Simulation summary

trigonal Li₁₄Mn₂O₉ [P3̄, #147], biaxial ε_∥ = +2%, (0001) plane
functional: HSE06
lattice constant a: 5.914 Å
lattice constant c: 7.863 Å
density: 2.447 g/cm³
mean distance to the nearest neighbour: 1.906 Å
shortest distance from O to its first shell of neighbours: 1.874 Å
longest distance from O to its first shell of neighbours: 2.212 Å

Ba2RhTaO6 [Fm-3m]
functional: r2SCAN
lattice constant a: 8.108 Å
density: 8.155 g/cm³
mean distance to the nearest neighbour: 2.174 Å

ScAgZn2 [Fm-3m]
functional: r2SCAN
lattice constant a: 6.398 Å
density: 7.193 g/cm³
mean distance to the nearest neighbour: 2.770 Å

rhombohedral Ga₃BP₄ [R3m, #160], at a pressure of 10 GPa
functional: PBEsol
lattice constant a: 3.574 Å
lattice constant c: 35.64 Å
density: 4.346 g/cm³
mean distance to the nearest neighbour: 2.146 Å
shortest distance from Ga to its first shell of neighbours: 2.238 Å
longest distance from Ga to its first shell of neighbours: 2.280 Å

orthorhombic AsOF [Pna2₁, #33], +2% strain applied along the [001] axis
functional: r2SCAN+D3(BJ)
lattice constant a: 5.923 Å
lattice constant b: 7.740 Å
lattice constant c: 4.413 Å
density: 3.609 g/cm³
mean distance to the nearest neighbour: 1.769 Å
shortest distance from O to its first shell of neighbours: 1.773 Å

orthorhombic CsLu₇S₁₁ [Cmce, #64]
functional: HSEsol
lattice constant a: 15.199 Å
lattice constant b: 13.287 Å
lattice constant c: 18.666 Å
observed: a = 15.228, b = 13.357, c = 18.777 Å (293 K, diffraction, on the paper's own axes)

tetragonal MoAg₇ [I4/mmm, #139]
functional: PBEsol
remark: not the ground state
lattice constant a: 5.745 Å

orthorhombic TaMoAuAl₅ [Pmm2, #25], biaxial ε_∥ = +1%, (100) plane
functional: r2SCAN
lattice constant a: 3.688 Å
lattice constant b: 3.848 Å
lattice constant c: 8.843 Å
density: 8.057 g/cm³
mean distance to the nearest neighbour: 2.670 Å
shortest distance from Al to its first shell of neighbours: 2.665 Å